Computed values

Calculations on orthorhombic Si₂Sn₃ (Imm2) with HSE06 yield a cell volume per atom of 28 Å³/atom. With r2SCAN, we obtain for monoclinic Ba₂K₃NpO₆ (C2/m) a cell volume per atom of 19 Å³/atom. Calculations on tetragonal Au₈TiZr (P4/m) with N12 yield a cell volume per atom of 17 Å³/atom. With r²SCAN+rVV10, we obtain for zinc-blende ZnS (F4̄3m) a cell volume per atom of 19 Å³/atom. As measured, it has a volume of 20.51 Å³/atom (diffraction). Calculations on monoclinic NOY₈ (C2) ((010)-plane biaxial strain: -1.5%) with r2SCAN yield a cell volume per atom of 29 Å³/atom. With PET-OMAD-S (machine-learned potential), we obtain for CaRu2BPb2 (P4/mmm) a cell volume per atom of 19 Å³/atom. Calculations on monoclinic PbF₄ (lead(IV) fluoride) (C2/c) with HSE06+D3 (remark: doubtful: two programs disagree under rev-vdW-DF2) yield a cell volume per atom of 12 Å³/atom. In experiments on PbF4 (I4/mmm), the volume is 14.48 Å³/atom (diffraction). With optPBE-vdW, we obtain for tetragonal Pb₄STe₃ (P4/mmm) ([001] axis strained uniaxially by -1%) a cell volume per atom of 34 Å³/atom.